Simulation summary

NiAlP (F-43m); r²SCAN; modulus of elasticity in shear: 52.5 GPa; E-modulus: 141 GPa; Poisson's ratio σ: 0.34; calculated density: 4.84 g/cm3; hydrostatic bulk modulus: 149 GPa; elastic anisotropy index Aᵁ: 1.8
Ti6IrC4 (Cmcm); r²SCAN; Ti 3d projected DOS at the Fermi level (states/eV per Ti atom): 0.35; Ir 5d projected DOS at the Fermi level (states/eV per Ir atom): 0.17; C 2p projected DOS at the Fermi level (states/eV per C atom): 0.062
C9H10N2O (P-1); r2SCAN+rVV10; average volume per atom: 8 Å^3/atom; vs expt.: volume = 9.96 Å³/atom (diffraction)
CaMg5 (F-43m); r²SCAN; Vzz(Ca): 0.00 ×10²¹ V/m²
AgC4PN4F2 (Pbcm); r²SCAN; compression modulus: 11 GPa
CuSbF6 (Fm-3m); r²SCAN; formation energy per atom: -2.2 eV atom⁻¹
PbHgNpCl6 (P-31c); r2SCAN+rVV10; per-atom electron population of the occupied Np(5f) states: 3.8; occupied Np 5f band centre relative to the VBM: -1.67 eV; per-atom electron population of the occupied Cl(3p) states: 5.3; occupied Cl 3p band centre relative to the VBM: -3.37 eV
half-Heusler LiMgP (F-43m); r²SCAN; E_above_hull: 0.0 meV/atom; cohesive energy Ec: 3.13 eV atom⁻¹; calculated density: 1.92 g/cm3